Formula & Space group & Theory & Remark & Formation enthalpy [eV per atom] & experiment \\
\hline
SrAg$_{2}$Te$_{2}$ (strontium silver telluride) & P$\bar{3}$m1 & r2SCAN+rVV10 & - & -0.8 & - \\
Fe4CoNi11 & P4/mmm & DFT (r2SCAN) & doubtful: it includes the strain energy of another functional's geometry & -0.1 & - \\
Bi$_{8}$Cu$_{7}$S$_{15}$ (bismuth copper sulfide) & Pm & DFT (r2SCAN) & - & -0.3 & - \\
TlGe2PTe4 & Cmmm & DFT (r2SCAN) & - & 0.0 & - \\
C$_{10}$H$_{10}$N$_{2}$O$_{7}$S$_{2}$Zn$_{2}$ & C2/c & r2SCAN+rVV10 & - & -0.5 & - \\
KIrO4 & I41/amd & hybrid DFT (HSE06) & - & -0.7 & - \\
C15 MgCu$_{2}$ & - & rVV10 & - & -0.1 & formation enthalpy = -38.09 kJ/mol, or -0.1316 eV/atom (calorimetry) \\
ordered CsSbS$_{0.5}$Te$_{1.5}$ & P1 & MS0 & - & -0.6 & - \\